First-principles data

FePO4 (#7) by r²SCAN+U → average volume per atom 15.7 A^3/atom [observed: FePO4 (P3121): volume 13.66 Å³/atom (293 K, diffraction)]
Nd2Fe4Co13 (R3m), neutral Co vacancy, Co-rich by DFT-r2SCAN → energy of formation 1.50 eV
Zr2Pd4Zn3 (#12) by DFT-r2SCAN → Im ε_inter at ħω = 0.5 eV 52, Im ε_inter at ħω = 0.75 eV 42, Im ε_inter at ħω = 1 eV 36, Im ε_inter at ħω = 1.25 eV 33, Im ε_inter at ħω = 1.5 eV 31, Im ε_inter at ħω = 2 eV 18
Y4CuSe3 (I4/mmm) by DFT-r2SCAN → Drude plasma energy ħΩ_p 2.77 eV, root mean square (RMS) electron velocity on the Fermi surface 3.24 ×10⁵ m/s, product of resistivity and mean free path 22.0 ×10⁻¹⁶ Ω m², lowest free-carrier plasma energy 2.39 eV, plasma frequency along the direction where it is highest 2.95 eV, product of bulk resistivity and mean free path (ρ_0λ) along the optimal axis 19.3 ×10⁻¹⁶ Ω m²
Hf2Si/Si(001) interface, with Ba segregated at the interface by DFT-r2SCAN → interfacial energy 1.04 J/m^2
KCd2Cl5 (#63) by r²SCAN + SOC → valence-band spin-splitting energy 0.00 meV, k-linear spin-splitting coefficient of the valence band 0.00 eV Å, conduction-band spin splitting Δ_c 0.00 meV, SOC-induced spin-splitting parameter α (conduction band) 0.00 eV Å
Tl2VF6 (#225), ε = +1.6% along [111], all other strain components zero by optB88-vdW (remark: doubtful: the average over energy may be far from the value at the Fermi level itself, and can even change the other way) → electronic density of states near the Fermi level (within about 0.2 eV) 0.876 states/eV per atom
Zn2TeS (P-4m2), at 300 K by DFT-r2SCAN → upper cut-off frequency enclosing 50% of the integrated spectral thermal conductivity κ(ω) for 100 nm grains 52 1/cm, upper cut-off frequency enclosing 90% of the integrated spectral thermal conductivity κ(ω) for 100 nm grains 100 1/cm
HfTi4In5 (P4/mmm) by DFT-r2SCAN → K_0 96 GPa
Zr10Al6O (#162) by DFT-r2SCAN → Zr 4d PDOS per atom integrated over occupied states 3.0, mean energy of the filled zirconium 4d states measured from the Fermi level -1.45 eV, Al 3p PDOS per atom integrated over occupied states 2.3, mean energy of the filled aluminum 3p states measured from the Fermi level -1.79 eV, O 2p PDOS per atom integrated over occupied states 4.9, mean energy of the filled oxygen 2p states measured from the Fermi level -6.33 eV
Sc5Ir4Pd (#123) by DFT-r2SCAN → hyperbolic bandwidth 0.00 eV, average imaginary part of the interband relative permittivity (800–2500 nm) 51
wurtz-stannite Li2CdSiS4 by DFT-r2SCAN (remark: signs depend on the cell's orientation) → electro-optical coefficient r33 -1.45 pm/V, electro-optical coefficient r51 1.02 pm/V, electro-optical coefficient r23 0.92 pm/V, electro-optical coefficient r13 0.87 pm/V, electro-optical coefficient r42 0.57 pm/V